Simulation summary

We ran WC on aurous sulfide (space group Pn-3m, cubic) and found that its mean atomic volume is 24.3 Å³/atom. When it is measured, the volume is 21.09 Å³/atom (diffraction). We ran r2SCAN+D4 on SbBO3 (space group Pna21) and found that its net spin moment is 0.00 μ_B/atom. When RhPtAgAl3 (space group P4mm, tetragonal) is calculated with PW91, the D(E) averaged from about 0.2 eV below to about 0.2 eV above E_F is 0.351 states/eV per atom. We ran PBEsol on PtPdNi2SiGe3 (space group Pm, monoclinic) and found that its calculated density is 9.692 g/cm3, its average nearest-neighbor distance ⟨d_NN⟩ is 2.375 Å, its cell length a is 5.483 Å, its unit-cell edge length b is 3.497 Å, its cell length c is 5.940 Å and its lattice parameter β (conventional cell) is 90.17 deg. We ran LDA (VWN) on ScPd2Al (space group Fm-3m) (on the lattice of ScPd2Sn) and found that its D(E) averaged from about 0.2 eV below to about 0.2 eV above E_F is 0.512 states/eV per atom and its avg. Fermi velocity v_F is 6.239 10⁵ m/s. When MgIr2Al (space group Fm-3m, cubic) is calculated with r2SCAN, the ρ_ph(300 K) along the best-conducting direction (r2SCAN) is 2.11 μΩ-cm, the ρ_max/ρ_min over crystal directions in r2SCAN is 1, the phonon-limited resistivity at 77 K from the Ziman formula (r2SCAN) is 0.33 μΩ-cm, the temperature coefficient of resistivity (TCR) due to electron-phonon scattering at 300 K, calculated with r2SCAN is 0.37 % per K, the r2SCAN Drude scattering time τ at 300 K is 43.0 fs and the ħω_p (r²SCAN) is 7.34 eV. We ran r2SCAN on V3Fe3H (space group P4/mmm, tetragonal) and found that its mean atomic volume is 11.1 Å³/atom. When Ta4VAs3P2 (space group P63/mmc, hexagonal) is calculated with r2SCAN, the largest local moment is 1.55 μB, the magnetization is 0.00 T, the absolute value of the spin polarization at E_F is 0.0 % and the energy by which FM order is favored over the best competing order is -171 meV per magnetic atom.